DFT results

Within r2SCAN + spin-orbit coupling, orthorhombic BeSnAsP (#24) (remark: The undoped crystal's own electrons and holes change the coefficient by 10 μV/K or more up to 10¹⁸ per cm³ at 900 K, and the second set's often at heavier doping and lower temperature too. Those values hang on the gap, and on giving electrons and holes the same relaxation time. r2SCAN usually makes a gap too narrow. HSE06 gives these bands a gap of 1.33 eV) is found to have an intrinsic Seebeck coefficient at 600 K of -14 μV K⁻¹ and an intrinsic Seebeck coefficient at 900 K of 3 μV K⁻¹.

In the lab, YAuGe (P63mc) shows a Debye temperature of 289 K (calorimetric, T^3 term of the low-temperature specific heat). Within r2SCAN+rVV10, YAuGe (P63mc) is found to have a longitudinal wave velocity v_l of 4.26 km s⁻¹, a transverse sound velocity of 2.33 km s⁻¹ and a Debye temperature (Θ_D) of 281 K.

Within r2SCAN, Sc5IrGa4 (P4/mmm) is found to have an imaginary part of the interband dielectric function at 3 eV of 14 and an imaginary part of the interband dielectric function at 5 eV of 10.

Within r2SCAN, the orthorhombic Mn5Ga2Si (100) surface (#63) is found to have a work function Φ of 4.67 eV.